Computed values

At the HSE06 level, MoAu$_{6}$Al (P4/mmm) (remark: not the ground state) shows a volume of 17.4 Å^3/atom.
According to r2SCAN, the (301) surface of LuNi$_{4}$As$_{2}$ (P4$_{2}$/mnm) (no spin) has an electron work function of 4.18 eV.
According to r2SCAN, V$_{2}$RhPt$_{5}$ (Amm2) has a Rh magnetic moment of -0.40 μB.
According to r2SCAN, Ni4SnAs3 (Imm2) has a ΔH$_{f}$ of -0.28 eV atom⁻¹.
At the r2SCAN+rVV10 level, BaSr$_{2}$PbCl$_{8}$ (Pmmm) shows a magnitude of the Sr quadrupole coupling constant of 1.93 MHz, a highest NQR transition frequency for Sr of 0.296 MHz, a principal component of the electric field gradient at the lead site of 2.23 ×10²¹ V/m² and a Pb quadrupolar asymmetry parameter η$_{Q}$ of 0.07.
According to r2SCAN+rVV10, I4/mmm NbGa3(001) on Pnnm PtO2(100) has a d$_{min}$ (film–substrate) of 1.92 Å and a dipole potential step across the interface of -2.57 eV.
According to r2SCAN, Zr3Ag4Zn2 (Cccm) has a bulk modulus B$_{0}$ of 113 GPa.
According to r2SCAN, Mg6PtAu (R-3m) has an average imaginary part of the interband relative permittivity (800–2500 nm) of 18.
At the r2SCAN with HSE06 band edges level, bismuth-site tin ($\mathrm{Sn_{Bi}}$) in Ca$_{2}$BiVO$_{6}$ (Cmc2$_{1}$) shows a number of unpaired electrons (q = +1) of 0.00, a number of unpaired electrons (q = 0) of 1 and a number of unpaired electrons (q = -1) of 0.00.
According to PBEsol, MgHg$_{2}$ (I4/mmm) has a bulk modulus B$_{0}$ of 55 GPa.
At the r2SCAN level, YCoAl (Pnma) shows an Y 4d projected DOS at the Fermi level (states/eV per Y atom) of 0.79, a Co 3d projected DOS at the Fermi level (states/eV per Co atom) of 0.70 and an Al 3p projected DOS at the Fermi level (states/eV per Al atom) of 0.40.
At the the study of doping limits (r2SCAN, against HSE06's band edges) level, BiRhS (P2$_{1}$3) shows an E$_{F}$ − E$_{V}$ at the p-type doping limit of -0.67 eV and an n-type doping limit below the CBM of -0.50 eV.
According to M06, ScIn3S6 (R-3) has a computed E$_{gap}$ of 2.55 eV.
According to MACE-MPA-0 (machine-learned potential), Ti$_{3}$Cu$_{4}$ (I4/mmm) (-0.5% uniaxial strain along [001]) has a volume of 14.0 Å^3/atom. When unstrained Ti3Cu4 (I4/mmm) is measured, the volume is 13.86 Å³/atom (diffraction).
At the r2SCAN+rVV10 level, I4/mmm MoSi2(001) on P-3m1 BaMg2As2(0001), fit 2 (remark: this method failed a lab check: work of separation) shows a work of separation W$_{sep}$ of 1.15 J m-2.
At the AFQMC on cohesion (with the RPA's size correction) level, SiOF$_{2}$ (Ama2) shows an atomisation energy per atom calculated with AFQMC of 5.57 eV atom⁻¹ and a ratio of the correlation contribution to the total cohesive energy of 27 %.